compound; symmetry; case; method; volume [A^3/atom]; observed
Hf8GaN4; I4/m; -; DFT-PBEsol; 15.1; -
Fe13Si2; C2/m; -; DFT-r2SCAN; 11.5; -
Zr2Mn3Ir; P63/mmc; -; DFT-r2SCAN; 16.4; -
SnSi4Ge2C; Pm; -; PET-OMAD-S (machine-learned potential); 19.2; -
Tl2K2CsH5; C2/m; -; DFT-r2SCAN; 23.0; -
NiCuMoTi3; I4/mmm; -; DFT-r2SCAN; 14.5; -
GaPtCoSc; F-43m; -; DFT-r2SCAN; 14.9; -
C13H9BrOS; P21; -; r2SCAN+rVV10; 11.1; -
AlIn3P3As; Cm; -; CHGNet 0.3.0+D3(BJ) (machine-learned potential); 24.4; -
Hf3Ti5C4S2O2; Pm; -; MACE-MPA-0 (machine-learned potential); 12.3; -
GaRh2Mn; Fm-3m; -; DFT-r2SCAN; 13.7; -
Sn3Hg5Se8; R-3m; -; DFT-PBEsol; 23.8; -
IrHfCa; P4/nmm; -; SOGGA11; 25.7; -
Al4Ga; I4/m; -; DFT-r2SCAN; 16.1; -
AlGa3S4Cl4; Cm; -; rVV10; 23.8; -
Co3CuAl4; P2/m; +2.4% uniaxial strain along [001]; mBEEF; 11.9; -
Pt4Zr2HfGe4; Immm; at p = 8 GPa; DFT-PBEsol; 16.2; -
Hf2Se3Te; P3m1; -; HSE06+D3(BJ); 24.8; -
CuCo3Pt2Ti2; Pm; -; EAM (force field); 13.4; -
Sn3NiSr; Cmmm; -; DFT-r2SCAN; 25.1; Sn3NiSr (I4mm): volume = 24.44 Å³/atom (diffraction)
In2GaAlP4; P3m1; at 8 GPa; optB88-vdW; 21.6; -
GaSnAgF6; P3; -1.5% (0001) biaxial strain; DFT-r2SCAN; 13.5; -
TlBa2YCu2O7; P4/mmm; -; DFT-r2SCAN; 14.3; -
PuCu2K2Se4; C2/m; -; r2SCAN+rVV10; 24.4; -
Co2CrCa4C5; C2/m; -; DFT-r2SCAN; 16.2; -
PdVF6; P-1; -; r2SCAN+U; 12.9; -
In2Po3; Imm2; -; r2SCAN+rVV10; 38.4; -
VZn2Ga; C2/m; -; DFT-HSE06; 13.9; -
TcRb2IBr5; I4mm; -; r2SCAN+rVV10; 32.9; -
Zn7Ru; Fm-3m; -; DFT-PBEsol; 13.6; -
palmierite-type Nb2Ba3O8; R-3m; +1% (0001) biaxial strain; PET-OMat-S+D3(BJ) (machine-learned potential); 18.0; unstrained Nb2Ba3O8 (R-3m): volume = 17.29 Å³/atom (diffraction)
Au5Pd2La5; C2/m; -; DFT-r2SCAN; 25.7; -